Pb4Li3 (P4/mmm) / r2SCAN meta-GGA / volume: 23.9 Å³/atom
O3-ScNaO2 (R-3m) / DFT (PBEsol) / volume: 11.5 Å³/atom [observed: volume = 11.77 Å³/atom (diffraction)]
NaZn2InTe4 (R-3m) / r2SCAN meta-GGA / volume: 29.7 Å³/atom
BaTlAsP6 (P21/m) / r2SCAN meta-GGA / volume: 27.7 Å³/atom
uranic oxide (Immm) / r2SCAN+D4 / volume: 13.2 Å³/atom [observed: UO3 (Pm-3m): volume = 17.82 Å³/atom (diffraction)]
rock-salt columbium carbide (Fm-3m) / DFT (PBE) / volume: 11.4 Å³/atom [observed: volume = 11.16 Å³/atom (diffraction)]
ordered AlSb0.5P0.5 (I-42d) / r2SCAN+rVV10 / volume: 24.4 Å³/atom
TlAs (F-43m) / r2SCAN meta-GGA / volume: 30.8 Å³/atom
SrPd5 (P6/mmm) / rev-vdW-DF2 / volume: 18.8 Å³/atom [observed: volume = 18.66 Å³/atom (diffraction)]
WEuON2 (P4/mmm) / r2SCAN meta-GGA / volume: 12.4 Å³/atom
potassium tribromide (Pnnm) / r2SCAN+rVV10 / volume: 36.2 Å³/atom
InAl2N3 (P-3m1) / DFT (PBE) / volume: 10.0 Å³/atom
InBN2 (P-4m2), biaxial ε_∥ = -3%, (001) plane / PET-OMat-S (machine-learned potential) / volume: 9.8 Å³/atom
B4P3N (Cm) / GFN1-xTB (tight binding) / volume: 10.4 Å³/atom
α-GeTe (R3m), -2% biaxial strain in the (0001) plane / MACE-MPA-0 (machine-learned potential) / volume: 28.3 Å³/atom [observed: unstrained GeTe (Fm-3m): volume = 26.81 Å³/atom (diffraction)]
scandium(III) iodide (P6_3/mmc) / r2SCAN+D4 / volume: 46.2 Å³/atom
alpha-silver vanadium trioxide / r2SCAN meta-GGA / volume: 14.4 Å³/atom [observed: volume = 14.08 Å³/atom (diffraction)]
Ni9Ba2B6 (R-3c) / r2SCAN meta-GGA / volume: 12.1 Å³/atom [observed: volume = 12.41 Å³/atom (diffraction)]
L12 Cu3Al / EAM (force field) / volume: 12.0 Å³/atom
Cu3Au-type SnPt3 / PET-MAD-S 1.6 (machine-learned potential) / volume: 16.2 Å³/atom [observed: volume = 16.00 Å³/atom (diffraction)]
Li2CdGe (F-43m) / r2SCAN meta-GGA / volume: 16.7 Å³/atom
Be7P2Se4 (P6_3/mmc) / r2SCAN+rVV10 / volume: 15.8 Å³/atom
MnCoS2 (R3m) / r2SCAN meta-GGA / volume: 19.6 Å³/atom
antifluorite dirubidium sulfide, at 4 GPa / DFT-LDA / volume: 30.8 Å³/atom [observed: Rb2S (Fm-3m) at ambient pressure: volume = 37.31 Å³/atom (diffraction)]
CoCs5Cl6F2 (P4/mmm) / r2SCAN meta-GGA / volume: 29.1 Å³/atom
chalcopyrite copper gallium ditelluride / r2SCAN meta-GGA / volume: 27.3 Å³/atom
bismuth oxytelluride (P-3m1) / r2SCAN+D4 / volume: 20.9 Å³/atom
Cs3ZnH5 (I4/mcm) / r2SCAN+rVV10 / volume: 22.1 Å³/atom
CuI2Cl4 (Iba2) / r2SCAN+rVV10 / volume: 29.1 Å³/atom
Sn3Al3Sc10 (P-62m) / DFT (PBE) / volume: 22.8 Å³/atom
TaTiC2 (P-4m2) / DFT (PBE) / volume: 13.7 Å³/atom
galena (PbS) (Fm-3m), +1% biaxial strain in the (001) plane / r2SCAN meta-GGA / volume: 27.1 Å³/atom [observed: unstrained PbS (Fm-3m): volume = 26.06 Å³/atom (250 K, diffraction)]